- 1L-WS$_2$ contacted by NiSi$_2$(110): r²SCAN+rVV10 with HSE06 band edges (remark: this method failed a lab check: a barrier's change between two contacts, against spectra) electron Schottky barrier 0.975 eV, hole Schottky barrier 1.091 eV
- ZnCuLaP$_2$ (P3m1): r²SCAN+SOC (remark: The undoped crystal's own electrons and holes change the coefficient by 10 μV/K or more up to 10¹⁸ per cm³ at 300 K, up to 10¹⁹ at 600 K and up to 10²⁰ at 900 K, and the second set's often at heavier doping and lower temperature too. Those values, of which some even have their sign reversed, hang on the gap, and on giving electrons and holes the same relaxation time. r2SCAN usually makes a gap too narrow. HSE06 gives these bands a gap of 0.48 eV) intrinsic S at T = 300 K (DOS scattering model) 64 μV K⁻¹, intrinsic S at T = 600 K (DOS scattering model) 16 μV K⁻¹, intrinsic S at T = 900 K (DOS scattering model) -2 μV K⁻¹
- Ir$_2$La (Fd-3m): r²SCAN+D3 volume 18.8 Å3/atom; vs measured: volume = 18.92 Å³/atom (diffraction)
- VScO$_2$Br$_2$ (Pmm2): r²SCAN+U+rVV10 hole effective mass along the a axis 1.9 mₑ, hole effective mass along b 2.5 mₑ
- low cristobalite (silicon(IV) oxide), (101) surface plane, terminated by O over SiO: r²SCAN average surface energy 1.19 J m⁻², bulk CBM minus lowest unoccupied surface-state energy 1.35 eV, tensile surface stress averaged over both faces and all in-plane directions 0.3 N/m; vs measured: SiO2 (phase not stated): mean surface energy = 0.287 J/m²
- AlPd$_8$V$_2$ (C2/m): r²SCAN DOS at E$_F$ 0.74 per eV per atom
- TiSSe (P-3m1): r²SCAN (remark: doubtful: it includes the strain energy of another functional's geometry) heat of formation -1.41 eV per atom
- chromium(III) tantalate (Cmmm): r²SCAN+U second-order elastic constant C$_{44}$ 107 GPa, second-order elastic constant C$_{55}$ 142 GPa, second-order elastic constant C$_{66}$ 43.9 GPa
- Bi$_4$Ba$_3$ (Fdd2): r²SCAN+rVV10 ΔE$_{hull}$ 21 meV per atom, cohesive energy per atom 3.38 eV per atom, density ρ 7.13 g cm⁻³, ΔE$_f$ with SOC -0.982 eV per atom
- monoclinic zirconium(IV) oxide, -3.6% [010] uniaxial strain, lateral dimensions fixed: HSE06 calculated energy gap 5.59 eV; vs measured: unstrained ZrO2 (P21/c): band gap = 5.5 eV
- Ni$_6$Co$_2$Ti$_3$Sc (Cm): HSE06 (remark: doubtful: it includes the strain energy of another functional's geometry) energy of mixing ΔE$_{mix}$ (reference states: ScTi$_3$Co$_8$ and ScTi$_3$Ni$_8$, both in space group R3m) -8.448 meV per atom
- VTaNb$_3$N$_5$ (Cm), +2% isotropic strain within the (001) plane: PET-OMAD-S (machine-learned potential) volume 10.5 Å3/atom